Simulation summary

Crystal  Symmetry  Case  Functional  Remark  Result  observed
VCoNiPt  Pmmm  -  r2SCAN meta-GGA  -  T_C 837 K; mean-field transition temperature T_MF 1080 K; Weiss constant θ -951 K; bandwidth of the spin-wave dispersion 610 meV  -
SrCaSeS  R3m  (10-17) surface, ending in half a plane of Ca over S and, on the other side, ending in half a plane of Ca over Se  r2SCAN+rVV10  -  average surface energy 0.84 J/m²; height of occupied surface states above the valence-band maximum (VBM) 0.23 eV; mean tensile surface stress averaged over in-plane directions 0.1 N/m  -
CrNb4S8  P63/mmc  -  r2SCAN meta-GGA  -  mean atomic volume 18.0 Å³/atom  -
B32 sodium thallide  -  -  r2SCAN meta-GGA  -  bulk elastic modulus 24 GPa  -
K(O2)4  P1  -  r2SCAN meta-GGA  -  m_e* (13° from [100]) 5.1 m_e; effective electron mass at 10° to the ab-plane normal 8.4 m_e; conduction-band effective mass at 22° from [110] 14 m_e  -
Cu2ZnSiS2Te2  C2  (001) biaxial strain, ε = +0.75%  HSE06 hybrid DFT  -  lattice parameter a 12.58 Å; b lattice parameter 5.670 Å; lattice parameter c 5.563 Å; density 4.999 g cm⁻³; average nearest-neighbor distance ⟨d_NN⟩ 2.330 Å; minimum first-shell coordination distance d_min of Si 2.172 Å  -
Ti4Nb2CdB10S2  P-6m2  -  r2SCAN meta-GGA  -  heat of formation -1.02 eV atom⁻¹  -
kesterite Cu2ZnSnSe4  I-4  +0.5% biaxial strain in the (100) plane  r2SCAN meta-GGA  -  lattice parameter c 11.44 Å; density 5.613 g cm⁻³; average nearest-neighbor distance ⟨d_NN⟩ 2.443 Å; minimum first-shell coordination distance d_min of Sn 2.587 Å; maximum distance from Sn to its first-shell neighbors 2.587 Å; strain perpendicular to the (100) plane -0.620 %  unstrained Cu2ZnSnSe4 (I-4): density 5.67 g/cm³; unstrained Cu2ZnSnSe4 (I-4): a = 5.694, c = 11.353 Å (300 K, powder XRD)
Cu2GeSSe2  Cmc21  -  DFT (PBEsol)  -  heat of formation -0.26 eV atom⁻¹  -
Co2RuSb4  Pc  -  r2SCAN+rVV10  -  theoretical bandgap energy 0.00 eV  -
YMnFeSi2(100) surface  I-4m2  5.8-Å-thick slab  r2SCAN meta-GGA  doubtful: it includes the strain energy of another functional's geometry  surface energy per unit area 2.03 J/m²  -
Mg4VO5  R-3m  -  r2SCAN+U  -  heat of formation -2.87 eV atom⁻¹  -
CaLa2Te3  P-3m1  -  AM05  -  bulk elastic modulus 52 GPa  -
CuZnPdF6  P-31c  -  r2SCAN and HSE06  -  max. polar LO freq. 495 cm^-1  -
Sr2Ca2BiSbO  I4mm  electrons as charge carriers  HSE06 with spin–orbit coupling  -  Seebeck coefficient α for a doping density of 1e+18/cm³ at 900 K -468 μV/K; Seebeck coefficient α for a doping density of 1e+19/cm³ at 900 K -285 μV/K; Seebeck coefficient α for a doping density of 1e+20/cm³ at 900 K -123 μV/K  -
ZnSb2F8  C2/m  -  r2SCAN+rVV10  has imaginary modes  most negative phonon frequency -23 cm^-1; upper limit of the phonon spectrum 596 cm^-1; ω_LO,max at Γ 596 cm^-1  -
IrSi2  C2/m  on the lattice of IrGe2  DFT (PBEsol)  -  theoretical bandgap energy 0.00 eV  -
TiP-type hafnium phosphide  -  -  r2SCAN meta-GGA  -  R at λ = 450 nm 43 %; R at λ = 550 nm 52 %; R at λ = 633 nm 54 %; R at λ = 650 nm 55 %  -
K2MgB4N4H20  I41/a  -  r2SCAN meta-GGA  -  theoretical direct gap E_g^dir 5.45 eV  -
Sr2AcCoO5  I4/mcm  -  r2SCAN+U  -  m_e* (DOS) 24 m_e; N_C (300 K) 2.9e+21 cm^-3; energy offset of the next same-spin conduction band 0.00 eV; effective mass of holes 1.9 m_e; DOS effective mass m*_DOS (holes) 2.5 m_e; effective density of states in the valence band at 300 K 9.9e+19 cm^-3  -
LiZnSb  F-43m  -  r2SCAN meta-GGA  -  highest longitudinal piezoelectric stress constant 0.81 C/m²; maximum longitudinal piezoelectric strain coefficient 10.8 pC/N; maximum longitudinal piezoelectric voltage coefficient 62.0 mV m/N; highest piezoelectric charge constant in shear 18.7 pC/N; hydrostatic piezoelectric charge coefficient 0.0 pC/N; maximum thickness-mode coupling k_t² for longitudinal bulk acoustic waves 4.0 %  -
MgZn3Se4  P-4m2  -  SevenNet-l3i5 (machine-learned potential)  -  softest optical mode frequency at q = 0 (negative if unstable) 49.67 cm^-1  -
PbAg2GeO4  I222  at 4 gigapascals  r2SCAN meta-GGA  -  effective mass of electrons 0.72 m_e  -
Cs4OI2  I4/mmm  -  r2SCAN meta-GGA  -  bulk elastic modulus 11 GPa  -